Computed values

PET-OMat-S+D3(BJ) (machine-learned potential) run on ZB GaAs finished: Tr(κL)/3 at 300 K = 35.17 W/(m K), average κL at 300 K (isotopically pure) = 35.89 W/(m K) [expt.: thermal conductivity = 46 W/(m K) (typical value)]
PET-MAD-S 1.6 (machine-learned potential) run on Al3P2Sb [Imm2, No. 44] finished: Tr(κL)/3 at 300 K = 31.22 W/(m K), average κL at 300 K (isotopically pure) = 31.57 W/(m K)
PET-OMAD-S (machine-learned potential) run on zinc-blende BP finished: Tr(κL)/3 at 300 K = 448.6 W/(m K), average κL at 300 K (isotopically pure) = 497.2 W/(m K) [expt.: thermal conductivity = 490 W/(m K)]
PET-MAD-S 1.6 (machine-learned potential) run on GaAl2P2As [P3m1, No. 156] finished: Tr(κL)/3 at 300 K = 43.34 W/(m K), lattice thermal conductivity perpendicular to the c axis at 300 K = 47.40 W/(m K), c-axis κ_lat at 300 K = 35.22 W/(m K), average κL at 300 K (isotopically pure) = 44.01 W/(m K)
PET-OMat-S (machine-learned potential) run on alpha-quartz SiO2 [P3_121, No. 152] finished: Tr(κL)/3 at 300 K = 5.593 W/(m K), lattice thermal conductivity perpendicular to the c axis at 300 K = 4.433 W/(m K), c-axis κ_lat at 300 K = 7.912 W/(m K), average κL at 300 K (isotopically pure) = 5.605 W/(m K) [expt.: thermal conductivity = 8.8 W/(m K) (quartz, soil mineral component), thermal conductivity = 6.8 W/(m K) (α-quartz, single crystal, in the basal plane, 273 K), thermal conductivity = 10.8 W/(m K) (along c, 295 K, beam-offset square-pulsed source thermoreflectance)]
PET-OMAD-S (machine-learned potential) run on antifluorite Li2O, -2% isotropic strain within the (001) plane finished: Tr(κL)/3 at 300 K = 24.03 W/(m K), lattice thermal conductivity perpendicular to the c axis at 300 K = 23.47 W/(m K), c-axis κ_lat at 300 K = 25.16 W/(m K), average κL at 300 K (isotopically pure) = 24.92 W/(m K)
PET-OMAD-S+D3(BJ) (machine-learned potential) run on fluorite-type SrCl2 [Fm-3m] finished: Tr(κL)/3 at 300 K = 3.421 W/(m K), average κL at 300 K (isotopically pure) = 3.452 W/(m K) [expt.: thermal conductivity = 2.11 W/(m K) (ceramic, 300 K, hot-pressed, impure, corrected for 3 vol% TiO2 opacifier)]
PET-OMAD-S (machine-learned potential) run on normal spinel Mg2TiO4 [Fd-3m] finished: Tr(κL)/3 at 300 K = 27.25 W/(m K), average κL at 300 K (isotopically pure) = 27.89 W/(m K)
PET-OMAD-S (machine-learned potential) run on zinc-blende GaP [F-43m] finished: Tr(κL)/3 at 300 K = 99.10 W/(m K), average κL at 300 K (isotopically pure) = 110.4 W/(m K) [expt.: thermal conductivity = 0.8 W/(cm K)]
PET-OMat-S (machine-learned potential) run on AlBP2 [R3m, No. 160] finished: Tr(κL)/3 at 300 K = 59.44 W/(m K), lattice thermal conductivity perpendicular to the c axis at 300 K = 56.41 W/(m K), c-axis κ_lat at 300 K = 65.49 W/(m K), average κL at 300 K (isotopically pure) = 60.16 W/(m K)
PET-OMat-S (machine-learned potential) run on wurtzite SiC, -0.8% isotropic strain within the (0001) plane finished: Tr(κL)/3 at 300 K = 452.1 W/(m K), lattice thermal conductivity perpendicular to the c axis at 300 K = 482.9 W/(m K), c-axis κ_lat at 300 K = 390.5 W/(m K), average κL at 300 K (isotopically pure) = 512.4 W/(m K) [expt.: unstrained SiC (6H, P63mc): thermal conductivity = 490 W/(m K) (single crystal, in the basal plane, 300 K, high purity), thermal conductivity = 273 W/(m K) (single crystal, along c, 300 K, semi-insulating); unstrained SiC (hexagonal (listed as wurtzite), P63mc): thermal conductivity = 4.9 W/(cm K)]
DFT (PBEsol) run on sphalerite (ZnS) finished: Tr(κL)/3 at 300 K = 40.58 W/(m K), average κL at 300 K (isotopically pure) = 46.99 W/(m K) [expt.: thermal conductivity = 27 W/(m K) (300 K)]
PET-OMAD-S (machine-learned potential) run on calcite CaCO3, +1.6% isotropic strain within the (0001) plane finished: Tr(κL)/3 at 300 K = 3.326 W/(m K), lattice thermal conductivity perpendicular to the c axis at 300 K = 3.278 W/(m K), c-axis κ_lat at 300 K = 3.422 W/(m K), average κL at 300 K (isotopically pure) = 3.341 W/(m K) [expt.: unstrained CaCO3 (R-3c): thermal conductivity = 0.046 W/(cm K), or 4.6 W/(m K) (single crystal, in the basal plane, at 273 or 293 K), thermal conductivity = 0.055 W/(cm K) (single crystal, along c, at 273 or 293 K); unstrained CaCO3 (calcite, R-3c): thermal conductivity = 3.4 W/(m K) (295 K)]
PET-OMat-S (machine-learned potential) run on CaF2 [Fm-3m, No. 225], -1% isotropic strain within the (001) plane finished: Tr(κL)/3 at 300 K = 7.930 W/(m K), lattice thermal conductivity perpendicular to the c axis at 300 K = 7.677 W/(m K), c-axis κ_lat at 300 K = 8.437 W/(m K), average κL at 300 K (isotopically pure) = 7.963 W/(m K) [expt.: unstrained CaF2 (Fm-3m): thermal conductivity = 9.7 W/(m K) (Kodak Irtran 3); unstrained CaF2 (cubic, Fm-3m): thermal conductivity = 10 W/(m K)]
DFT (PBEsol) run on B2PN [Pmc2_1, No. 26] finished: Tr(κL)/3 at 300 K = 148.9 W/(m K), average κL at 300 K (isotopically pure) = 158.9 W/(m K)
PET-MAD-S 1.6 (machine-learned potential) run on Ca3AsCl3 [Pm-3m, No. 221] finished: Tr(κL)/3 at 300 K = 3.682 W/(m K), average κL at 300 K (isotopically pure) = 3.735 W/(m K)
PET-OMat-S (machine-learned potential) run on LiScS2 [R-3m, No. 166], under 4 GPa pressure finished: Tr(κL)/3 at 300 K = 6.331 W/(m K), lattice thermal conductivity perpendicular to the c axis at 300 K = 7.894 W/(m K), c-axis κ_lat at 300 K = 3.203 W/(m K), average κL at 300 K (isotopically pure) = 6.374 W/(m K)
PET-OMAD-S (machine-learned potential) run on hexagonal Y2O3 [P-3m1, No. 164] finished: Tr(κL)/3 at 300 K = 4.821 W/(m K), lattice thermal conductivity perpendicular to the c axis at 300 K = 5.052 W/(m K), c-axis κ_lat at 300 K = 4.359 W/(m K), average κL at 300 K (isotopically pure) = 4.823 W/(m K) [expt.: Y2O3 (Ia-3): thermal conductivity = 12.8 W/(m K) (295 K), thermal conductivity = 13.4 W/(m K) (single crystal, undoped), thermal conductivity = 13.5 W/(m K) (approximate value)]
PET-MAD-S 1.6+D3(BJ) (machine-learned potential) run on rock-salt SrTe [Fm-3m], -1% uniaxial strain along [001] finished: Tr(κL)/3 at 300 K = 11.14 W/(m K), lattice thermal conductivity perpendicular to the c axis at 300 K = 10.57 W/(m K), c-axis κ_lat at 300 K = 12.29 W/(m K), average κL at 300 K (isotopically pure) = 11.51 W/(m K)
PET-MAD-S 1.6+D3(BJ) (machine-learned potential) run on Föppl-structure LiO, under 6 GPa pressure finished: Tr(κL)/3 at 300 K = 14.33 W/(m K), lattice thermal conductivity perpendicular to the c axis at 300 K = 16.19 W/(m K), c-axis κ_lat at 300 K = 10.60 W/(m K), average κL at 300 K (isotopically pure) = 14.59 W/(m K)
PET-OMat-S (machine-learned potential) run on Cd2SSe [P3m1, No. 156] finished: Tr(κL)/3 at 300 K = 9.439 W/(m K), lattice thermal conductivity perpendicular to the c axis at 300 K = 9.048 W/(m K), c-axis κ_lat at 300 K = 10.22 W/(m K), average κL at 300 K (isotopically pure) = 9.671 W/(m K)
PET-MAD-S 1.6 (machine-learned potential) run on BN [F-43m, No. 216], -1% isotropic strain within the (110) plane finished: Tr(κL)/3 at 300 K = 908.6 W/(m K), average κL at 300 K (isotopically pure) = 1785 W/(m K) [expt.: unstrained BN (cubic, F-43m): thermal conductivity = 600 W/(m K) (polycrystal)]
PET-OMAD-S (machine-learned potential) run on GaAlP2 [P3m1] finished: Tr(κL)/3 at 300 K = 42.90 W/(m K), lattice thermal conductivity perpendicular to the c axis at 300 K = 46.67 W/(m K), c-axis κ_lat at 300 K = 35.37 W/(m K), average κL at 300 K (isotopically pure) = 43.86 W/(m K)
DFT (PBEsol) run on BeO [F-43m, No. 216] finished: Tr(κL)/3 at 300 K = 427.9 W/(m K), average κL at 300 K (isotopically pure) = 439.0 W/(m K) [expt.: BeO (P63mc): thermal conductivity = 220 W/(m K)]